First-principles data

Q: What does r2SCAN+rVV10 give for a-Nb₀.₆₃Si₀.₂₄La₀.₁₃O₂.₂₅ (remark: a learned potential made the glass)?
A: The constant-volume specific heat (harmonic approximation, 100 K) is 0.203 J g⁻¹ K⁻¹, the constant-volume specific heat (harmonic approximation, 150 K) is 0.302 J g⁻¹ K⁻¹, the constant-volume specific heat (harmonic approximation, 200 K) is 0.379 J g⁻¹ K⁻¹, the constant-volume specific heat (harmonic approximation, 250 K) is 0.438 J g⁻¹ K⁻¹, the constant-volume specific heat (harmonic approximation, 300 K) is 0.484 J g⁻¹ K⁻¹ and the constant-volume specific heat (harmonic approximation, 400 K) is 0.547 J g⁻¹ K⁻¹.

Q: What does DFT-r2SCAN give for La₂MgIr₅B₂ (P4/mbm, No. 127)?
A: The N(EF) with SOC is 0.28 per eV per atom and the cohesive energy per atom with spin-orbit coupling (SOC) is 5.91 eV atom⁻¹.

Task: estimate the r2SCAN+rVV10 shifted to the HSE06 gap result for C₄H₈ClF₂NO₂ (P2₁/c, No. 14).
Answer: lowest photon energy with direct absorption coefficient α_dir ≥ 1 μm⁻¹ 6.31 eV, calculated offset of the absorption onset above the band gap 0.09 eV, lowest photon energy with direct absorption coefficient α_dir ≥ 10 μm⁻¹ 7.90 eV, α_direct at λ = 589 nm 0.00 per μm and theoretical maximum power conversion efficiency of a 0.5 μm thick solar cell from direct absorption 0.0 %

Task: estimate the DFT-r2SCAN result for ScIr3Ge7 (R-3c).
Answer: DOS(EF) 0.080 per eV per atom

Task: estimate the r2SCAN+rVV10 result for amorphous lanthanum aluminum oxynitride (Al/(La+Al) = 0.44, N/(N+O) = 0.3) (remark: a learned potential made the glass).
Answer: electronic contribution to the dielectric constant 4.44 and static permittivity εs 22.7

Q: What does r2SCAN+rVV10 give for Mo (110) in contact with antifluorite-structured Na₂O (111)?
A: The interface spacing is 3.07 angstrom.

Q: What does DFT-r2SCAN give for FeCuSn₄ (I4/mcm, No. 140)?
A: The formation energy is 0.18 eV atom⁻¹.

Task: estimate the DFT-r2SCAN result for SrRh₂P₂ (I4/mmm, No. 139).
Answer: main component Vzz of the EFG tensor at Sr -2.04 ×10²¹ V/m², asymmetry parameter η of the Sr EFG tensor 0.00, absolute value of the nuclear quadrupole coupling constant of strontium 15.0 MHz, position of the highest-frequency peak in the strontium NQR spectrum 2.51 MHz, main component Vzz of the EFG tensor at Rh 0.53 ×10²¹ V/m² and asymmetry parameter η of the Rh EFG tensor 0.00

Q: What does r2SCAN+rVV10 give for HgCd₇Te₈ (F4̄3m, No. 216)?
A: The mean Bader atomic volume of mercury is 29.8 Å³, the mean Bader atomic volume of cadmium is 24.6 Å³ and the mean Bader atomic volume of tellurium is 44.0 Å³.

Task: estimate the r2SCAN+rVV10 result for SrAgCrTe₃ (P2₁/m, No. 11).
Answer: formation energy -0.84 eV atom⁻¹

Q: What does DFT-r2SCAN give for Ba₄SrMg₅ (P4/mmm, No. 123)?
A: The calculated electronic band gap is 0.00 eV.

Q: What does r2SCAN + SOC give for hole-type charge carriers in WOCl₄ (I4, No. 79) (remark: The holes are so heavy that they may hop rather than move in bands, which the calculation assumes)?
A: The 300 K Seebeck coefficient when doped to 1e+18 carriers per cubic centimeter is 805 μV K⁻¹, the 300 K Seebeck coefficient when doped to 1e+19 carriers per cubic centimeter is 607 μV K⁻¹, the 300 K Seebeck coefficient when doped to 1e+20 carriers per cubic centimeter is 409 μV K⁻¹ and the 300 K Seebeck coefficient when doped to 1e+21 carriers per cubic centimeter is 209 μV K⁻¹.

Q: What does DFT-r2SCAN give for Sr₄MgAu (P2₁/m, No. 11)?
A: The plasma frequency is 2.19 eV, the √⟨v_F²⟩ is 3.02 ×10⁵ m/s, the product of electrical resistivity ρ and carrier mean free path λ is 33.6 ×10⁻¹⁶ Ω m², the plasma frequency along the direction where it is lowest is 1.91 eV, the maximum Drude plasma frequency is 2.49 eV and the electrical resistivity times electron mean free path (ρ·λ) for transport along the best axis is 25.8 ×10⁻¹⁶ Ω m².

Task: estimate the DFT-r2SCAN result for CuMg30AlO32 (P4/mmm).
Answer: 298 K rms displacement ⟨u_c²⟩^(1/2) of oxygen atoms 0.063 angstrom and root mean square atomic displacement (O, ⊥ c, 298 K) 0.063 angstrom

Q: What does DFT-r2SCAN give for Ca₂ZnF₆ (P2₁/c, No. 14)?
A: The pressure derivative of the band gap is 81.1 meV/GPa, the calculated derivative of the band gap with respect to ln V is -2.58 eV, the calculated aV (lowest direct gap) is -2.51 eV and the modulus of hydrostatic compression is 31.8 GPa.

Q: What does DFT-r2SCAN give for TiPd6In5 (Cmmm)?
A: The imaginary part of the interband dielectric function at 0.5 eV is 76, the imaginary part of the interband dielectric function at 0.75 eV is 48, the imaginary part of the interband dielectric function at 1 eV is 37, the imaginary part of the interband dielectric function at 1.25 eV is 33, the imaginary part of the interband dielectric function at 1.5 eV is 31 and the imaginary part of the interband dielectric function at 2 eV is 19.

Task: estimate the r2SCAN0 result for zircon-type ScPO₄.
Answer: a-axis lattice constant 6.554 angstrom and unit cell dimension c 5.768 angstrom
As measured, it has a = 6.589, c = 5.806 Å (diffraction).

Task: estimate the DFT-r2SCAN result for BaPd₂GeSb (P4/nmm, No. 129).
Answer: absolute value of the nuclear quadrupole coupling constant of germanium 40.9 MHz, position of the highest-frequency peak in the germanium NQR spectrum 6.81 MHz, main component Vzz of the EFG tensor at Sb 8.67 ×10²¹ V/m², asymmetry parameter η of the Sb EFG tensor 0.00, absolute value of the nuclear quadrupole coupling constant of antimony 114 MHz and position of the highest-frequency peak in the antimony NQR spectrum 34.1 MHz

Task: estimate the r2SCAN+rVV10 shifted to the HSE06 gap result for Ba₅P₄ (Pnma, No. 62).
Answer: calculated offset of the absorption onset above the band gap 0.22 eV, lowest photon energy with direct absorption coefficient α_dir ≥ 10 μm⁻¹ 2.08 eV, α_direct at λ = 589 nm 11 per μm and theoretical maximum power conversion efficiency of a 0.5 μm thick solar cell from direct absorption 23.8 %

Task: estimate the r2SCAN+rVV10 result for FeHf₄S₈ (F4̄3m, No. 216).
Answer: largest site-resolved magnetic moment 2.81 μB, magnetisation μ0M 0.00 T, magnitude of the spin polarization at the Fermi level 0.00 % and lowest energy among non-FM spin configurations, referenced to FM -6 meV per magnetic atom

Task: estimate the DFT-r2SCAN result for NbAs (I4₁md, No. 109).
Answer: absolute value of the nuclear quadrupole coupling constant of arsenic 20.1 MHz and position of the highest-frequency peak in the arsenic NQR spectrum 10.2 MHz

Q: What does DFT-HSE06 give for Rb₂TiO₃ (Cmce, No. 64)?
A: The atomic volume is 20.3 Å³ per atom.

Q: What does MS0 give for K2NiF4-type Ca₂GeO₄?
A: The atomic volume is 11.8 Å³ per atom.
In the lab, Ca2GeO4 (Pnma) shows a volume of 14.46 Å³/atom (295 K, diffraction).

Q: What does DFT-r2SCAN give for the (911̄) surface of KCr₅S₈ (C2/m, No. 12) (terminated by KCr₅S₈ over KCr₅S₈)?
A: The energy of occupied surface states above the valence band maximum is 0.23 eV, the energy of the lowest unoccupied surface state below the CBM is 0.34 eV and the direction-averaged surface stress (tensile positive) is 0.1 N/m.

Q: What does r2SCAN with HSE06 band edges give for Mg at the Li position (Mg(Li)) in Li₈TaNb₇O₂₄ (R3, No. 146) (9b (0.17 0.83 0.33), allowed μi giving the lowest defect E_form) (remark: further charges may be stable)?
A: The formation energy at the VBM for charge state +1 is -3.93 eV.

Q: What does DFT-r2SCAN give for Ti₅CSb₃ (P6₃/mcm, No. 193)?
A: The average Bader charge of Ti is 1.25 e, the average Bader charge of C is -1.91 e and the average Bader charge of Sb is -1.44 e.

Q: What does r2SCAN+rVV10 give for BaSrNiRh (R3m, No. 160)?
A: The shear modulus of elasticity is 8.7 GPa, the E is 23.4 GPa, the Poisson's ratio (μ) is 0.34, the crystallographic density Dx is 5.10 g/cc and the modulus of hydrostatic compression is 19.5 GPa.

Q: What does DFT-r2SCAN give for In₂Ga₃AsBi₄ (R3m, No. 160) (remark: without LO-TO splitting)?
A: The highest Γ-point phonon frequency is 202 cm-1.

Q: What does DFT-r2SCAN give for Mg₂Pd₄SnSb (R3̄m, No. 166)?
A: The position of the reflectivity dip is 610 nm and the minimum reflectance of the dip is 22 %.

Task: estimate the r2SCAN+rVV10 result for PtSnF₆ (C2/m, No. 12).
Answer: compression modulus 38 GPa

Task: estimate the DFT-r2SCAN result for LaIr3Ge2 (P6/mmm).
Answer: imaginary part of the interband dielectric function at 3 eV 10 and imaginary part of the interband dielectric function at 5 eV 8.4

Q: What does DFT-r2SCAN give for CsC₂O₂ (C2/m, No. 12)?
A: The electron occupation of the 5p subshell per cesium atom is 6.0, the mean energy of the filled cesium 5p states measured from the valence band edge is -7.87 eV, the electron occupation of the 2p subshell per carbon atom is 2.2, the mean energy of the filled carbon 2p states measured from the valence band edge is -6.30 eV, the electron occupation of the 2p subshell per oxygen atom is 4.8 and the mean energy of the filled oxygen 2p states measured from the valence band edge is -4.28 eV.